* Ni2ZrSb (P63/mmc): DFT-r2SCAN density 8.68 g/cm³, energy above competing phases 30 meV/atom, cohesive energy 4.97 eV/atom, states at Fermi level 0.71 per eV per atom
* tetragonal Zr6IrAu (No. 139): DFT-r2SCAN interband ε2 (0.5 eV) 92, interband ε2 (0.75 eV) 74, interband ε2 (1 eV) 50, interband ε2 (1.25 eV) 40, interband ε2 (1.5 eV) 39, interband ε2 (2 eV) 25
* monoclinic CsRb2ThBr8 (No. 10): r2SCAN+rVV10 volume 36 Å³ per atom
* trigonal Cu3Al3SeS5 (No. 157): B3LYP calculated band gap 1.1 eV
* tetragonal Zr4Ru5Al (No. 123): DFT-r2SCAN interband ε2 (0.5 eV) 23, interband ε2 (0.75 eV) 20, interband ε2 (1 eV) 21, interband ε2 (1.25 eV) 25, interband ε2 (1.5 eV) 24, interband ε2 (2 eV) 20
* tungsten aluminium boride MAB phase, neutral missing Al atom: DFT-r2SCAN change of the net moment by a vacancy 0.00 μB
* monoclinic Ti4PdPtNi2Si4 (No. 6), constrained to the Hf4PdPtNi2Si4 lattice: DFT-PBEsol hole mass (harmonic mean over directions) 1.204 m_e
* rhombohedral Y4CuZnGa2 (No. 166), constrained to the Sc4CuZnGa2 lattice: DFT-PBEsol density of states within about 0.2 eV of the Fermi level 0.888 states/eV per atom
* NiAs-type titanium(II) selenide: r2SCAN+D4, from the optical spectrum plasma energy of the free electrons 2.15 eV
* Cs2HgBr4 (Pnma): r2SCAN+rVV10 energy above hull 5 meV/atom, cohesive energy 2.61 eV/atom, density 4.76 g/cm³, formation energy with spin-orbit coupling -1.434 eV/atom
* 4H-carborundum, Ti–As defect pair (Ti(Si)–As(Si)): DFT-HSE06 net spin moment (charge +1) 0 μB, net spin moment (charge 0) 1 μB
* triclinic Ca3C3Se (No. 1): r2SCAN+SOC valence spin splitting 0.00 meV, conduction spin splitting 0.00 meV
* orthorhombic Nb3GeB (No. 63): DFT-r2SCAN plasma frequency 2.88 eV, rms Fermi velocity 3.95 ×10⁵ m/s, resistivity times mean free path 25.0 ×10⁻¹⁶ Ω m², lowest plasma frequency 2.74 eV, highest plasma frequency 2.98 eV, resistivity times mean free path along best axis 23.8 ×10⁻¹⁶ Ω m²
* CsTmZnSe3 (Cmcm), interstitial H, in the growth that favours it most: r2SCAN+rVV10 with HSE06 band edges formation energy with Fermi level in mid gap 2.13 eV
* tetragonal AgCu2GeSe4 (No. 121): DFT-r2SCAN elastic constant (C11) 81.2 GPa, elastic constant (C12) 61.0 GPa, elastic constant (C13) 57.3 GPa, elastic constant (C33) 77.3 GPa, elastic constant (C44) 24.2 GPa, elastic constant (C66) 31.2 GPa
* triclinic RbPd(SO4)2 (No. 2): DFT-r2SCAN nearest neighbours (S–O) 1.44 Å, nearest neighbours (Pd–O) 1.97 Å, nearest neighbours (Rb–O) 2.98 Å
* monoclinic Ta3WS7Se (No. 8): HSE12s+SOC density of states within about 0.4 eV of the Fermi level 0.406 states/eV per atom
* rock-salt YN (Fm-3m): rev-vdW-DF2 calculated least direct gap 0.56 eV; vs experiment: smallest direct gap 1.45 eV (powder, optical absorption edge)
* ZrSi2-type hafnium disilicide: DFT-r2SCAN (remark: without LO-TO splitting) highest zone-center phonon 456 cm⁻¹
* monoclinic Au2ZnAl (No. 12): DFT-r2SCAN absorption of a small sphere in water (400 to 700 nm) 9.9 μm²/μm³, absorption of a small sphere in water (700 to 1350 nm) 3.1 μm²/μm³
* monoclinic Y6GaTe5 (No. 12): r2SCAN+rVV10 states at Fermi level with spin-orbit coupling 0.43 per eV per atom
* monoclinic Ga2SeSTe (No. 9): DFT-r2SCAN median energy of the optical transitions 5.383 eV
* tetragonal Cr5Si3: r2SCAN+rVV10 spin moment of Cr 2.27 μB, spin moment of Si 0.01 μB
* tetragonal tungsten(V) oxytrichloride (No. 136): r2SCAN+U+rVV10 sizes of spin moments (with spin-orbit coupling, W) 0.39 μB
* β-Ca3Al2N4, missing Ca atom, at (0, 0.1, 0.25), Wyckoff 4e, for the growth condition that minimizes the defect's E_f: r2SCAN with HSE06 band edges formation energy with Fermi level at valence band top (charge +2) 3.67 eV, formation energy with Fermi level at valence band top (charge -1) 4.36 eV, formation energy with Fermi level at valence band top (charge -2) 5.14 eV
* monoclinic Ba3Au4Ge2 (No. 12): DFT-r2SCAN resistivity times mean free path along worst axis 171 ×10⁻¹⁶ Ω m²
* triclinic bis(thiourea) cadmium thiocyanate (No. 2), n-type conduction: r2SCAN+SOC Seebeck coefficient at 300 K (doping 1e+18 per cm³) -647 μV/K, Seebeck coefficient at 300 K (doping 1e+19 per cm³) -450 μV/K, Seebeck coefficient at 300 K (doping 1e+20 per cm³) -262 μV/K, Seebeck coefficient at 300 K (doping 1e+21 per cm³) -108 μV/K
* wurtzite cadmium(II) telluride (No. 186), under +2.4% shear between [11-20] and [1-100]: rSCAN calculated band gap 1.1 eV; vs experiment: CdTe (wurtzite, P63mc): band gap 1.53 eV (nanostructure, micro-photoluminescence)
* rhombohedral Hf2ZnN (No. 166): DFT-PBEsol density of states within about 0.4 eV of the Fermi level 0.416 states/eV per atom
* tetragonal MgHgSn2P4 (No. 82), Eu substitutional on Hg, at the defect's most favorable μ limit: r2SCAN+rVV10 with HSE06 band edges formation energy with Fermi level at valence band top (charge +1) 0.82 eV, formation energy with Fermi level at valence band top (charge 0) 1.24 eV
* trigonal W2MoTe2Se4 (No. 156): r2SCAN shifted to the HSE06 gap+SOC refractive index at 589 nm (across c) 4.52, refractive index at 589 nm (along c) 3.46
* hexagonal Sc4AlC2Sb (No. 187): DFT-r2SCAN reflectance (450 nm) 40 %, reflectance (550 nm) 49 %, reflectance (633 nm) 54 %, reflectance (650 nm) 55 %